Task: estimate the DFT-r2SCAN result for ordered BaZr$_{0.5}$Ti$_{0.5}$O$_3$ (space group Fm$\bar{3}$m).
Answer: direction-averaged coefficient of linear thermal expansion (CLTE) at room temperature 11.2 10⁻⁶/K, average linear CTE (300–1000 K) 12.3 10⁻⁶/K, full-QHA average linear expansion coefficient α at room temperature 12.3 10⁻⁶/K, average Gruneisen parameter at room temperature 2.27, rate of pressure rise with temperature at constant volume at room temperature 5.6 MPa/K and zero-point volume expansion 0.67 % of volume

Q: What does DFT-r2SCAN give for AgGaSeS (space group I2$_1$2$_1$2$_1$)?
A: The direction-averaged coefficient of linear thermal expansion (CLTE) at room temperature is 6.3 10⁻⁶/K, the full-QHA average linear expansion coefficient α at room temperature is 6.6 10⁻⁶/K, the average Gruneisen parameter at room temperature is 0.68, the rate of pressure rise with temperature at constant volume at room temperature is 1.1 MPa/K, the zero-point volume expansion is 0.43 % of volume and the mean atomic volume V$_{at}$ (T = 300 K) is 23.25 Å^3/atom.

Task: estimate the DFT-r2SCAN result for brownmillerite-type Ca$_2$Al$_2$O$_5$.
Answer: direction-averaged coefficient of linear thermal expansion (CLTE) at room temperature 9.8 10⁻⁶/K, full-QHA average linear expansion coefficient α at room temperature 10.6 10⁻⁶/K, average Gruneisen parameter at room temperature 1.65, rate of pressure rise with temperature at constant volume at room temperature 4.4 MPa/K, zero-point volume expansion 0.93 % of volume and mean atomic volume V$_{at}$ (T = 300 K) 11.44 Å^3/atom

Q: What does DFT-r2SCAN give for Sr$_2$Ti$_2$As$_2$OF$_2$ (space group I4/mmm)?
A: The direction-averaged coefficient of linear thermal expansion (CLTE) at room temperature is 10.8 10⁻⁶/K, the average linear CTE (300–1000 K) is 11.6 10⁻⁶/K, the full-QHA average linear expansion coefficient α at room temperature is 11.3 10⁻⁶/K, the average Gruneisen parameter at room temperature is 1.14, the rate of pressure rise with temperature at constant volume at room temperature is 2.4 MPa/K and the zero-point volume expansion is 0.56 % of volume.

Task: estimate the DFT-r2SCAN result for Mg$_8$Rh$_4$B (space group Fd$\bar{3}$m).
Answer: direction-averaged coefficient of linear thermal expansion (CLTE) at room temperature 11.0 10⁻⁶/K, average linear CTE (300–1000 K) 12.0 10⁻⁶/K, full-QHA average linear expansion coefficient α at room temperature 11.6 10⁻⁶/K, electronic thermal expansion coefficient α$_{el}$ 0.1 10⁻⁶/K, average Gruneisen parameter at room temperature 1.22 and rate of pressure rise with temperature at constant volume at room temperature 2.7 MPa/K

Q: What does DFT-r2SCAN give for ZrTi$_2$Ni$_9$ (space group R$\bar{3}$m)?
A: The direction-averaged coefficient of linear thermal expansion (CLTE) at room temperature is 10.0 10⁻⁶/K, the average linear CTE (300–1000 K) is 10.7 10⁻⁶/K, the full-QHA average linear expansion coefficient α at room temperature is 10.5 10⁻⁶/K, the electronic thermal expansion coefficient α$_{el}$ is 0.1 10⁻⁶/K, the average Gruneisen parameter at room temperature is 1.85 and the rate of pressure rise with temperature at constant volume at room temperature is 6.0 MPa/K.

Q: What does DFT-r2SCAN give for Ba2TiO4 (space group P21/c)?
A: The direction-averaged coefficient of linear thermal expansion (CLTE) at room temperature is 11.4 10⁻⁶/K, the full-QHA average linear expansion coefficient α at room temperature is 12.5 10⁻⁶/K, the average Gruneisen parameter at room temperature is 1.22, the rate of pressure rise with temperature at constant volume at room temperature is 2.3 MPa/K, the zero-point volume expansion is 0.55 % of volume and the mean atomic volume V$_{at}$ (T = 300 K) is 18.00 Å^3/atom.
Experiment gives it a volume of 17.65 Å³/atom (diffraction).

Task: estimate the DFT-r2SCAN result for Rh2Al5 (space group P63/mmc).
Answer: direction-averaged coefficient of linear thermal expansion (CLTE) at room temperature 8.6 10⁻⁶/K, average linear CTE (300–1000 K) 9.3 10⁻⁶/K, full-QHA average linear expansion coefficient α at room temperature 8.9 10⁻⁶/K, average Gruneisen parameter at room temperature 1.47, rate of pressure rise with temperature at constant volume at room temperature 3.6 MPa/K and zero-point volume expansion 0.50 % of volume